First-principles data

- C6H6NO8PrS (space group P-1): HSE06 (remark: 4f levels left out) calculated smallest direct band-gap energy Eg,dir 4.13 eV
- Tl2BaTe2 (space group R-3m): rev-vdW-DF2 E_f -0.89 eV/atom
- ZrMnGa2 (space group P4/mmm): r2SCAN Fermi-level DOS projected onto Zr 4d orbitals (per eV per Zr atom) 0.59, Fermi-level DOS projected onto Mn 3d orbitals (per eV per Mn atom) 0.56, Fermi-level DOS projected onto Ga 4s orbitals (per eV per Ga atom) 0.030, Fermi-level DOS projected onto Ga 4p orbitals (per eV per Ga atom) 0.15
- Sc5SnSe4 (space group I4/m): r2SCAN bare plasma frequency ωpl 4.06 eV, root-mean-square Fermi velocity 5.22 ×10⁵ m/s, resistivity–mean free path product (ρλ) 16.6 ×10⁻¹⁶ Ω m², plasma frequency along the direction where it is lowest 3.85 eV, maximum Drude plasma frequency 4.46 eV, resistivity scaling figure of merit ρλ for the best axis 13.8 ×10⁻¹⁶ Ω m²
- Li3AgCl4 (space group R3m): PBEsol lowest ω_opt(Γ) (< 0 if imaginary) 23.18 1/cm, mean electronic dielectric constant ε∞ 2.875, isotropically averaged refractive index n(λ → ∞) 1.696, birefringence Δn (ne − no) -0.008
- Cs2BaThS4 (space group P2/m): r²SCAN+rVV10 shifted to the HSE06 gap optical absorption edge at 1 μm⁻¹ (direct transitions only) 3.49 eV, calculated absorption edge offset above Eg 0.48 eV, optical absorption edge at 10 μm⁻¹ (direct transitions only) 3.85 eV, direct absorption coefficient at 589 nm 0.00 per μm, ideal PCE at 0.5 μm absorber thickness (direct transitions only) 1.8 %
- SmThN2 (space group R-3m): r²SCAN with the coupling to phonons r2SCAN Sommerfeld coefficient 3.77 mJ/(mol K²)
- Li3TbDy2S6 (space group C2/m): r²SCAN shifted to the HSE06 gap static refractive index n(0) 2.33, electronic dielectric constant 5.42, refractive index n (λ = 589 nm) 2.45, birefringence in the long-wavelength limit 0.097, 589 nm birefringence 0.118, Abbe's number 15
- Na2TiGeO5 (space group P4/nmm): r2SCAN effective mass of electrons in the (001) plane 3.3 m₀, electron m* (∥ c) 24 m₀
- delafossite PdCoO2 (space group R-3m), -0.8% biaxial strain in the (10-10) plane: PET-OMat-S (machine-learned potential) (remark: without LO-TO splitting) highest Γ-point phonon frequency 698 1/cm [lab value: unstrained PdCoO2 (delafossite, R-3m): highest zone-centre phonon 730 cm⁻¹ (single crystal)]
- CsZnNpTe3 (space group Cmcm): HSE06 calculated smallest direct band-gap energy Eg,dir 1.57 eV
- Ag2ZnSiO4 (space group Pc), (001) in-plane biaxial strain of +3%, no out-of-plane cell relaxation: PET-MAD-S 1.6 (machine-learned potential) E_strain 14.44 meV per atom, average in-plane stress (tensile positive) 5.745 GPa
- FeTa3S6 (space group P6322), (10-11) surface, ending in S over S, Ta, S and Fe: r2SCAN WF 4.69 eV
- MnCrCl6 (space group C2): r²SCAN+U+rVV10 (remark: has imaginary modes) minimum phonon frequency (negative if imaginary) -48 1/cm, maximum phonon frequency 385 1/cm, highest zone-centre LO frequency 381 1/cm
- WO2Cl2 (space group Pmc21), chlorine monovacancy: r²SCAN+rVV10 with HSE06 band edges (remark: further charges may be stable) E(0/+1) - E_VBM 2.27 eV, donor ionization energy (0/+1) 0.93 eV
- Bi3SbTe6 (space group R-3m), Bi vacancy, in the growth that favours it most: r²SCAN+rVV10 with HSE06 band edges formation energy at the VBM for charge state +3 1.58 eV, formation energy at the VBM for charge state +2 1.37 eV, formation energy at the VBM for charge state +1 1.07 eV, formation energy at the VBM for charge state 0 1.69 eV, formation energy at the VBM for charge state -3 1.78 eV
- Rb3CsAg2Bi2 (space group Pm): optB88-vdW hole effective mass mh* harmonically averaged over directions 2.178 m₀
- La2ScInN (space group P4/mmm): PET-OMat-S (machine-learned potential) cell volume per atom 24.3 Å³/atom
- Tl2Pb2Ge2O7 (space group P-3m1): r2SCAN energy above the convex hull 17 meV per atom, cohesive energy 4.31 eV/atom, mass per unit volume 7.57 g cm⁻³, SOC-corrected formation energy -1.366 eV/atom
- Ba5SbI4 (space group I4/m): r²SCAN+rVV10 E_f -1.63 eV/atom
- Ti5Ir3(110) (space group P4/mmm): r2SCAN WF 4.16 eV
- YSbF8 (space group P21/m), at 300 K: r2SCAN phonon frequency below which 50% of the heat is carried 45 1/cm, phonon frequency below which 90% of the heat is carried 359 1/cm
- Rb16Fe15VF48 (space group Fmmm): r²SCAN+U mass per unit volume 4.51 g cm⁻³, energy relative to the most stable decomposition products 2 meV per atom
- Ba2AgZn6Al (space group C2/m): r2SCAN unscreened free-carrier plasma energy ħω_p 3.19 eV, minimum unscreened plasma energy over polarizations 2.47 eV, energy of the lowest plasmon mode 10.22 eV, plasmonic quality factor −ε1/ε2 at 633 nm 0.78, solar-weighted absorptance of an optically thick sample 35 %, luminous transmittance of a 10 nm thick film 29 %